Within r2SCAN+rVV10, monoclinic BiNbO₅Pt (Pm) is found to have a net magnetization of 0.00 μB per atom.
Within DFT-r2SCAN, monoclinic Au₅Ca₄Cd₃ (Pm) is found to have a density of 8.88 g/cm^3, an energy above the lowest-energy combination of other phases of 0 meV per atom, a cohesive energy per atom of 3.08 eV/atom and a total DOS at the Fermi energy of 0.44 per eV per atom.
Measurements on BiBrS (Pnma) find a volume of 26.00 Å³/atom (diffraction). Within HSE06+D3, orthorhombic BiBrS (Pnma) is found to have a V/N of 25.8 Å³/atom.
Experiment gives unstrained HfN (Fm-3m) a density of 13840 kg/m³. Within DFT-PBEsol, delta-HfN (-1.2% biaxial strain in the (110) plane) is found to have a density of 14.22 g/cm^3, an avg. NN distance rNN of 2.224 Å, a min. Hf–1NN distance of 2.224 Å, a distance from Hf to its farthest first-shell neighbor of 2.248 Å and an ε⊥ (normal to the (110) plane) of 0.934 %.
An isolated sheet of rhombohedral HfO₃Sn (R-3) (1 layer) was studied in rev-vdW-DF2, where its energy of cleavage equals 0.19 J/m².
tetragonal AlGaN₂ (P4/mmm) (-1% uniaxial strain along [001]) was studied in DFT-PBEsol (remark: without LO-TO splitting), where its ω_max(Γ) equals 662 cm-1.
cubic AlIrLiSc (F-43m) was studied in linear response in PBEsol, where its electron-phonon mass enhancement parameter λ equals 0.42.
Within r2SCAN, averaged at 300 K, trigonal CuI₆LiTh (P3) is found to have an average hole effective mass of 2.09 m0.
Within DFT-r2SCAN, orthorhombic Au₂Ca₂PbSr₄ (Immm) is found to have an enthalpy of formation of -0.60 eV/atom.
CrReO4 (Cmmm) was studied in r2SCAN+U, where its density equals 8.00 g/cm^3, its energy above the lowest-energy combination of other phases equals 51 meV per atom and its total DOS at the Fermi energy equals 0.07 per eV per atom.
monoclinic AlBN₂ (Cm) (-1% biaxial strain in the (001) plane) was studied in DFT (LDA), where its V/N equals 8.6 Å³/atom.
triclinic Na₄O₅W (P-1) was studied in DFT-PBE, where its V/N equals 12.4 Å³/atom.
Within r2SCAN+rVV10, double perovskite Ba₂MgMoO₆ is found to have a modulus of rigidity (G) of 86 GPa and a Young's modulus of 213 GPa.
Within DFT-HSE06, monoclinic KS₃Ta (Cc) is found to have an enthalpy of formation of -1.24 eV/atom.
Within DFT-r2SCAN, orthorhombic AgAsMoO₆ (Pbca) is found to have a V/N of 14.0 Å³/atom.
Within DFT-PBEsol, cubic KO₃Ta (at 15 GPa) is found to have a frequency of the lowest Γ-point optical mode (negative values denote imaginary frequencies) of 133.2 cm-1.
Measurements on BaIn2Se4 (Fddd) find a band gap of 2.62 eV (single crystal, 11 K, optical energy gap). Within DFT-HSE06, tetragonal BaIn₂Se₄ (P4/nbm) is found to have a calculated Eg^dir of 2.77 eV.
Within DFT-PBEsol, La3TiBi2O9 (Cmmm) is found to have a V/N of 14.9 Å³/atom.
Within LAK, ilmenite NaO₃Sb (remark: doubtful) is found to have a mh* (harmonic average over directions) of 4.174 m0.
trigonal MgSe₂Zn (P3m1) was studied in DFT-PBEsol (remark: without LO-TO splitting), where its ω_max(Γ) equals 292 cm-1.
Within DFT-r2SCAN, tetragonal FeGeMn₂ (I4/mmm) is found to have a density of 7.62 g/cm^3, an energy above the lowest-energy combination of other phases of 63 meV per atom, a cohesive energy per atom of 3.83 eV/atom and a total DOS at the Fermi energy of 0.34 per eV per atom.
Measurements on CdF2 (cubic fluorite, Fm-3m) find a band gap of 8.0 eV. Within HSE06@PBE, trigonal CdF₂ (P3₁21) is found to have a calculated bandgap of 4.31 eV.
Within r2SCAN+D4, tetragonal AlBr₄Cl₄P (P-4m2) is found to have a calculated Eg^dir of 2.31 eV.
Within optB86b-vdW, orthorhombic HfO₆Sr₂Zr (Pmna) is found to have a calculated Eg^dir of 3.682 eV.